DFT results

We ran r2SCAN+U on LiMgTiOsO$_{6}$ (R3) and found that its calculated least direct gap is 1.24 eV.

When lead bismuth oxyiodide (PbBiO$_{2}$I) (Imma) is calculated with DFT-HSE06, the calculated least direct gap is 2.64 eV and the density is 5.70 g/cm³.

We ran DFT-HSE06 on CsTaO(OH)$_{4}$ (Imm2) and found that its calculated least direct gap is 5.62 eV and its calculated band gap with spin-orbit coupling is 5.51 eV.

We ran DFT-HSE06 on TlAuI2 (I4/mcm) and found that its calculated least direct gap is 2.45 eV, its density is 6.74 g/cm³ and its energy above competing phases is 11 meV/atom.

When orthorhombic lanthanum gallate is calculated with DFT-HSE06, the calculated least direct gap is 5.56 eV, the density is 7.22 g/cm³ and the energy above competing phases is 9 meV/atom. In the lab, it shows a band gap of 4.4 eV and a density of 7.208 g/cm³ (perovskite, from unit-cell volume).

When C4H3ON (P-1) is calculated with DFT-HSE06, the calculated least direct gap is 3.12 eV.

When stannite copper zinc germanium sulfide is calculated with DFT-HSE06, the calculated least direct gap is 1.71 eV, the density is 4.32 g/cm³ and the energy above competing phases is 6 meV/atom. Experiment gives Cu2ZnGeS4 (I-42m) a band gap of 2.25 eV (stannite, 300 K, direct) and a density of 4.354 g/cm³ (stannite, 300 K, X-ray).

We ran HSEsol on Na$_{2}$Be$_{2}$AsP (Pmma) and found that its calculated least direct gap is 2.11 eV, its density is 2.91 g/cm³ and its energy above competing phases is 5 meV/atom.

When NaBaGaH6 (F-43m) is calculated with DFT-r2SCAN, the calculated least direct gap is 2.35 eV.

When BaMg$_{3}$Te$_{4}$ (I$\bar{4}$2m) is calculated with DFT-HSE06, the calculated least direct gap is 1.95 eV.

We ran DFT-HSE06 on Ba2H3I (P-3m1) and found that its calculated least direct gap is 3.55 eV.

We ran DFT-HSE06 on NaMgAs (R-3m) and found that its calculated least direct gap is 1.74 eV.

When silver antimony sulfide (AgSbS$_{2}$) (Cc) is calculated with DFT-HSE06, the calculated least direct gap is 1.10 eV. In the lab, it shows a band gap of 1.72 eV (miargyrite, monoclinic, powder, diffuse reflectance spectroscopy).

We ran DFT-HSE06 on Cu$_{2}$MnTe$_{2}$ (C2/m) and found that its calculated least direct gap is 1.41 eV.

We ran DFT-HSE06 on CsScS$_{2}$ (I$\bar{4}$2d) and found that its calculated least direct gap is 3.97 eV.

When KMoO$_{2}$(AsO$_{4}$) (Fddd) is calculated with DFT-HSE06, the calculated least direct gap is 4.18 eV.